First-principles data

- CdAl2O4 (P-42m, tetragonal): QSGW calculated energy band gap 6.11 eV
- ordered Ga0.25Al0.75N (Cm, monoclinic): r2SCAN (remark: signs depend on the cell's orientation) piezoelectric matrix element e31 (stress-charge form) 0.64 C m⁻², piezoelectric matrix element e32 (stress-charge form) -0.29 C m⁻², piezoelectric matrix element e33 (stress-charge form) -0.28 C m⁻², piezoelectric matrix element e35 (stress-charge form) 0.19 C m⁻²
- MgAg5In2 (I4/mmm, tetragonal): r2SCAN real part ε1 of the complex permittivity for 633 nm light -21, dielectric loss factor ε″ at 633 nm wavelength 9.3
- RbHgPuSe3 (Cmcm, orthorhombic): r2SCAN+rVV10 m*h,∥c 0.51 m0, hole effective mass along the a axis 1.8 m0, effective hole mass parallel to b 4.8 m0
- WTe3O12 (P2, monoclinic): r2SCAN V/N 13.3 Å³ per atom
- Pd2CuAl3 (P-3m1, trigonal): HSE06 V/N 13.9 Å³ per atom
- InGeO3 (P-31m, trigonal): r2SCAN static dielectric constant ε0 8.8
- NaSmP2S6 (P21/c): r2SCANh V/N 22.2 Å³ per atom [experiment: volume = 21.80 Å³/atom (diffraction)]